Simulation summary

| Formula | Symmetry | System | lab value | Functional | Remark | Result |
|---|---|---|---|---|---|---|
| Pd5Cu | C2/m | - | - | r2SCAN with spin–orbit coupling | - | orbital moments (spins along b, Cu) 0.003 μB |
| NdMoO4Br | P-1 | O self-interstitial | - | r2SCAN with HSE06 band edges | further charges may be stable; 4f levels left out | transition level above valence band (0/-2) 1.48 eV; transition level below conduction band (0/-2) 1.59 eV |
| KTi2Br6 | C2/m | - | - | r2SCAN+U+rVV10 | - | electron effective mass 4.10 m_e |
| NbNi8RhAl2 | P4/mmm | - | - | r²SCAN | - | magnetisation 0.14 T; spin polarisation at Fermi level -76 % |
| BaMg4Al | Pmma | - | - | r²SCAN | - | states at the Fermi level per eV per atom of its element (Ba 5d) 0.82; states at the Fermi level per eV per atom of its element (Al 3p) 0.37 |
| Nb(100)/rhombohedral Ga2O3(01-12) | - | - | - | r2SCAN+rVV10 | - | shortest distance across 2.12 Å; interface dipole -0.532 eV |
| BeAg2SnSe4 | I-4 | - | - | r²SCAN | - | lowest optical phonon at the zone centre (negative if imaginary) 27.62 cm⁻¹; mean lattice thermal conductivity at 300 K 0.948 W/(m K); lattice thermal conductivity along the c axis at 300 K 0.800 W/(m K); mean lattice thermal conductivity at 300 K with a single isotope of each element 0.950 W/(m K) |
| antifluorite Mg2Si | - | Li-on-Mg substitution | - | HSE06 | - | transition level above valence band (0/-1) 0.03 eV; transition level below conduction band (0/-1) 0.54 eV |
| PbGeSi14C4 | P1 | - | - | r²SCAN | - | mean distance from Pb to its 4 nearest neighbours 2.415 Å |
| HfNiIrGa | F-43m | - | - | r²SCAN | - | bulk modulus 201 GPa |
| Ca6Bi2AsP | P21/c | As vacancy defect, optimal growth conditions for forming the defect | - | r2SCAN+rVV10 with HSE06 band edges | - | formation energy with Fermi level in mid gap 1.48 eV |
| Nb4InC2O | P-6m2 | - | - | SevenNet-l3i5 (machine-learned potential) | - | lowest optical phonon at the zone centre (negative if imaginary) 49.30 cm⁻¹ |
| Ti4ZnInN2 | P-6m2 | - | - | PBEsol+DMFT | - | calculated band gap 0.0 eV |
| CsDyCdSe3 | Cmcm | - | - | r2SCAN+rVV10 and r2SCAN | - | strongest infrared line 113 cm-1; strongest infrared line's intensity 332 km/mol; total infrared intensity 937 km/mol; highest polar longitudinal frequency 222 cm-1 |
| Sr3OsN3 | Cmcm | - | - | r²SCAN | - | largest spin moment within a sphere 0.28 μB |
| MnNbCo4 | Pmma | superlattice, 2/2 stacking | - | r²SCAN | - | calculated band gap 0.0 eV |
| LaNi4Cu | P-6m2 | - | - | r²SCAN | - | depth of absorption at 30.4 nm by TDDFT 19.2 nm; depth of absorption at 58.4 nm by TDDFT 8.0 nm; reflectance at 30.4 nm by TDDFT 1.17 %; reflectance at 58.4 nm by TDDFT 8 % |
| Tl2CO3 | C2/m | p-type carriers | - | r2SCAN with spin–orbit coupling | - | Seebeck coefficient at 300 K (doping 1e+18 per cm³) 645 μV/K; Seebeck coefficient at 300 K (doping 1e+19 per cm³) 448 μV/K; Seebeck coefficient at 300 K (doping 1e+20 per cm³) 255 μV/K; Seebeck coefficient at 300 K (doping 1e+21 per cm³) 90 μV/K |
| BaPdGa | P213 | - | - | r²SCAN | - | quadrupole coupling size (Pd) 175 MHz; highest NQR line (Pd) 52.4 MHz; field gradient Vzz (Ga) 9.60 ×10²¹ V/m²; field gradient's asymmetry (Ga) 0.00; quadrupole coupling size (Ga) 39.7 MHz; highest NQR line (Ga) 19.8 MHz |
| La3Ni2Si7 | Cmmm | - | - | r²SCAN | - | mean Bader basin volume (La) 20.2 Å³; mean Bader basin volume (Ni) 14.6 Å³; mean Bader basin volume (Si) 19.1 Å³ |
| LaNi2RuGa4 | R-3m | - | - | r²SCAN | - | absorption of a small sphere in water (400 to 700 nm) 17 μm²/μm³; absorption of a small sphere in water (700 to 1350 nm) 5.7 μm²/μm³ |
| VO(OH)2 | C2/c | - | - | r2SCAN+U+rVV10 and HSE06 | - | strongest infrared line 3092 cm-1; strongest infrared line's intensity 4204 km/mol; total infrared intensity 9883 km/mol; highest polar longitudinal frequency 3300 cm-1 |
| Mg6SiO8 | Fm-3m | for T = 300 K | - | r²SCAN | - | lattice thermal conductivity 17 W/(m K); isotopically pure lattice thermal conductivity 18 W/(m K); lattice thermal conductivity in 100 nm grains 11 W/(m K); lattice thermal diffusivity 5.6 mm²/s; isochoric heat capacity 3.02 MJ/(m³ K); heat capacity weighted anharmonic linewidth percent of frequency 1.0 |
| RbV(HPO3)2 | Cmc21 | - | - | r2SCAN+U | - | electron effective mass 4.20 m_e |
| K3NaTa4O12 | Im-3m | - | - | r²SCAN | - | volume 13 Å³/atom |
| C14H8S2 | P21/c | - | optical gap 3.25 eV (powder, absorption edge in diffuse reflectance) | SCC-DFTB+LJ (tight binding) | - | calculated smallest direct gap 2.550 eV |
| Sc3Pt2AuIn3 | P-62m | - | - | r²SCAN | - | bulk modulus 116 GPa |
| Y6RhSe5 | C2/m | - | - | r²SCAN | - | site moments (Rh) -0.04 μB |
| Cs2LiMnCl6 | C2/m | - | - | r2SCAN with spin–orbit coupling | - | orbital moments (spins along [−0.72 0 1], Mn) -0.009 μB |
| Sr3Fe2O5 (011) | Immm | top layer half a plane of O, then Fe, O and Sr | - | r2SCAN+U | - | filled surface states above valence top 0.10 eV; tensile surface stress averaged over directions -0.1 N/m |
| Pd6Ag5Sb | Immm | - | - | r²SCAN | - | electrons per atom (filled shells, Pd 4d) 9.5; band centre from the Fermi level (filled shells, Pd 4d) -2.53 eV; electrons per atom (filled shells, Ag 4d) 9.8; band centre from the Fermi level (filled shells, Ag 4d) -4.34 eV; electrons per atom (filled shells, Sb 5s) 1.5; band centre from the Fermi level (filled shells, Sb 5s) -10.40 eV |
| Zr4MnRu3 | P4/mmm | - | - | r²SCAN | - | absorption of a small sphere in water (400 to 700 nm) 12 μm²/μm³; absorption of a small sphere in water (700 to 1350 nm) 4.6 μm²/μm³ |